First-principles data

When Ba2LuScH2O4 in P3121 is calculated with an estimate of Ce³⁺'s light (r²SCAN+U ΔSCF and a learned potential's force constants), the predicted Stokes shift ΔS of the Ce³⁺ activator is 0.33 eV and the predicted full width at half maximum of each of the two Ce³⁺ emission sub-bands at 300 K is 293 meV.
When BaBAsO5 in P3121 is calculated with an estimate of Ce³⁺'s light (r²SCAN+U ΔSCF and a learned potential's force constants), the predicted Stokes shift ΔS of the Ce³⁺ activator is 0.41 eV and the predicted full width at half maximum of each of the two Ce³⁺ emission sub-bands at 300 K is 252 meV.
When Cs7Ca2H11 in I4/mmm is calculated with an estimate of Ce³⁺'s light (r²SCAN+U ΔSCF and a learned potential's force constants), the predicted Stokes shift ΔS of the Ce³⁺ activator is 0.23 eV and the predicted full width at half maximum of each of the two Ce³⁺ emission sub-bands at 300 K is 272 meV.
We ran an estimate of Ce³⁺'s light (r²SCAN+U ΔSCF and a learned potential's force constants) on Cs2NaYBr6 in I4/m and found that its predicted Stokes shift ΔS of the Ce³⁺ activator is 0.09 eV and its predicted full width at half maximum of each of the two Ce³⁺ emission sub-bands at 300 K is 118 meV.
When NaY3SiS7 in P63 is calculated with an estimate of Ce³⁺'s light (PBEsol ΔSCF and a learned potential's force constants), the predicted Stokes shift ΔS of the Ce³⁺ activator is 0.22 eV and the predicted full width at half maximum of each of the two Ce³⁺ emission sub-bands at 300 K is 185 meV.